Calculated properties

Crystal  Space group  Case  Theory  Remark  top zone-centre optical mode [1/cm]  experimental value
monoclinic AgYCaSrSe4  P2/m  +1.6% (001) biaxial strain, out-of-plane dimension fixed  r2SCAN  without LO-TO splitting  219  -
L12 Pt3Hf  Pm-3m  -  LDA  without LO-TO splitting  171  -
trigonal PdKCsC2  P3m1  -  vdW-DF-C09  without LO-TO splitting  1828  -
tetragonal CuSr2LiO4  P4/mmm  -  PBEsol  without LO-TO splitting  587  -
orthorhombic lanthanum yttriate (LaYO3)  Ibca  -  r2SCAN  without LO-TO splitting  558  -
Sr3Te2Se  Immm  -  r2SCAN+rVV10  without LO-TO splitting  144  -
tetragonal B7NSb6  I-4m2  -  PET-OMat-S (machine-learned potential)  without LO-TO splitting  688  -
tetragonal Al3RhCu2  P4/mmm  -  BEEF-vdW  without LO-TO splitting  333  -
tetragonal Mg2Ba2AsSbF2  P4mm  -  PET-MAD-S 1.6 (machine-learned potential)  without LO-TO splitting  305  -
tetragonal Ga3Co4Ge  P4/mmm  +0.5% [110] uniaxial strain  PET-OMat-S (machine-learned potential)  without LO-TO splitting  233  -
trigonal Sn2Ir2Mg  P-3m1  -  MACE-MPA-0 (machine-learned potential)  without LO-TO splitting  270  -
LiBaZr2F11  I4/m  -  r2SCAN  without LO-TO splitting  586  -
tetragonal AlZn2Sc  P4/mmm  -  LDA  without LO-TO splitting  330  -
Fe5MnPd4  Cmmm  -  MACE-MPA-0 (machine-learned potential)  without LO-TO splitting  223  -
monoclinic Ni3Zn2O8  C2/m  -  r2SCAN+U  without LO-TO splitting  704  -
tetragonal NiSr2N2  I4/mmm  -  r2SCAN  without LO-TO splitting  742  -
triclinic C12H4F4Cl2O2  P-1  at a pressure of 2 GPa  r2SCAN+D3(BJ)  without LO-TO splitting  3229  -
zincblende beryllium sulphide  F-43m  -  r2SCAN  without LO-TO splitting  564  -
tetragonal PdSrP  I4_1md  -1% [100] uniaxial strain  HSE06  without LO-TO splitting  301  -
rhombohedral Zn3BeSTe3  R3m  -  HSE06  without LO-TO splitting  435  -
A15 IrV3  Pm-3n  -  PET-OMAD-S (machine-learned potential)  without LO-TO splitting  316  -
In2S3  C2/m  +1% biaxial strain in the (001) plane  r2SCAN  without LO-TO splitting  308  unstrained In2S3 (tetragonal defect spinel, I41/amd): highest zone-centre phonon = 367 cm⁻¹ (Raman scattering)
Ca2HgP2  I4/mmm  -  PBEsol+D3  without LO-TO splitting  354  -
rhombohedral lithium azide (LiN3)  R-3m  -  PBEsol  without LO-TO splitting  2277  LiN3 (C2/m): highest zone-centre phonon = 2092 cm⁻¹ (infrared-active asymmetric azide stretch)